Calculated properties

TaSe2 (C2/m) by HSE06 -> theoretical bandgap energy 0.6 eV [experiment: TaSe2 (P63/mmc): band gap 0 eV (a metal, no gap)]
Al2Cu3La (P6/mmm) by PET-OMat-S (machine-learned potential) -> lowest optical phonon frequency at Γ (imaginary shown as negative) 32.14 cm^-1